La5PdAg2 (space group No. 55); r2SCAN; nearest neighbours (La–Pd): 2.80 Å; nearest neighbours (La–Ag): 3.15 Å
Ba3Cr2PuO9 (space group No. 164); r2SCAN+U; energy above hull: 62 meV/atom; density: 7.39 g/cm³
Mg3Te2Se (space group No. 9), Mg-site Li, at (0, 0.07, 0), Wyckoff 4a; r2SCAN+rVV10 with HSE06 band edges (remark: further charges may be stable); transition level above valence band (0/-1): 0.88 eV; transition level below conduction band (0/-1): 2.33 eV
ZrFe2Pd8 (space group No. 12); r2SCAN + spin-orbit coupling; magnetic anisotropy constant: 0.23 MJ/m³; magnetic anisotropy energy: 0.12 meV per magnetic atom; magnetic anisotropy field: 1.1 T; magnetic hardness parameter: 1.01; bound on the energy product: 56 kJ/m³; spin magnetisation: 0.53 T
interface of GaAs with Ga0.75Al0.25As on a (001) GaAs substrate; HSE06 + spin-orbit coupling; electron barrier from the first layer into the second: 0.174 eV; hole barrier from the first layer into the second: 0.146 eV; calculated first layer's gap: 1.30 eV; calculated second layer's gap: 1.62 eV [observed: the interface of GaAs with Al0.25Ga0.75As: conduction band offset 0.2 eV (in size, approximate composition), valence band offset 0.1 eV (in size, approximate composition)]
1L ZrNCl supported on NiTe2; r2SCAN+rVV10; unrelaxed work of separation: 0.227 J/m²; spacing: 3.52 Å; work function of the contact: 4.62 eV; change of vacuum level on adding the sheet: 0.159 eV
Cu2HfIn (space group No. 225); r2SCAN; shear modulus: 57 GPa; Young's modulus: 150 GPa
platinum(II) sulfide (space group No. 84), +2% (100) biaxial strain, out-of-plane dimension fixed; r2SCAN; mean in-plane stress, positive in tension: 6.518 GPa
SrAgIn (space group No. 44), (001) in-plane biaxial strain of -1.5%; r2SCAN; lattice constant a: 4.901 Å; lattice constant b: 7.876 Å; lattice constant c: 8.439 Å; density: 6.327 g/cm³; mean distance to the nearest neighbour: 3.033 Å; shortest distance from Ag to its first shell of neighbours: 2.851 Å [observed: SrAgIn (Imm2): a = 4.959, b = 7.947, c = 8.519 Å (X-ray diffraction, on the paper's own axes)]
CuIn3Sb2Te2 (space group No. 115); HSE06; calculated band gap: 0.5 eV
MgZnO2 (space group No. 26), Zn-site Li; HSE06 (remark: further charges may be stable); zero phonon line (electron capture at charge 0): 3.12 eV; relaxation energy (electron capture at charge 0): 1.15 eV; mean phonon energy (electron capture at charge 0): 52 meV; lower bound on the Huang Rhys factor (electron capture at charge 0): 22.0; classical barrier to nonradiative capture (electron capture at charge 0): 0.85 eV; emission peak if radiative (electron capture at charge 0): 1.97 eV
NiVTe2 (space group No. 53); r2SCAN+rVV10; nearest neighbours (Ni–Te): 2.49 Å; nearest neighbours (Ni–V): 2.59 Å
Ba6PtCu (space group No. 148); r2SCAN; resistivity times mean free path along worst axis: 57.6 ×10⁻¹⁶ Ω m²; spin polarisation of current: 8 %
Mg3ZnIn2 (space group No. 123); r2SCAN; reflectance (450 nm): 83 %; reflectance (550 nm): 84 %; reflectance (633 nm): 78 %; reflectance (650 nm): 76 %
dichromium nitride (space group No. 141); MS-B86bl; calculated band gap: 0.0 eV [observed: Cr2N (P-31m): band gap 0 eV (metallic, no gap)]
pyrite platinum pernitride; r2SCAN; mean on site force constant (Pt): 632 N/m; mean on site force constant (N): 430 N/m
TiRu3Al2 (space group Cmmm); RPA@r2SCAN; formation energy: -0.7 eV/atom
inverse perovskite Ti3InN(111)/trigonal ZrSe2(0001) interface; r2SCAN+rVV10 (remark: this method failed a lab check: work of separation); work of separation: 1.49 J/m²
cadmium silicon arsenide (space group No. 38); PBEsol; volume: 24 Å³/atom
Hf2CoZn (space group No. 123); r2SCAN (remark: metallic, and in good metals electrons carry most of the heat); bulk over shear modulus: 2.19; longitudinal sound speed: 4.27 km/s; transverse sound speed: 2.28 km/s; mean sound speed: 2.54 km/s; Debye temperature: 295 K; minimum lattice thermal conductivity: 0.75 W/(m K)
rock-salt lithium bromide; vdW-DF3-opt2; bulk modulus: 29 GPa [observed: bulk modulus 23.8 GPa (NaCl structure, 298 K, adiabatic)]
K2PdSe2(010) surface (space group No. 71), Se termination above K2Pd, from the bulk band edges; HSE06; surface electron affinity: 4.0 eV
NaCeO2 (space group No. 141); r2SCAN+U; electron effective mass: 0.47 m_e
calcite-type gallium borate(10-14) surface, O termination above GaBO; r2SCAN; outer atoms move out from slab middle (O): 0.00 Å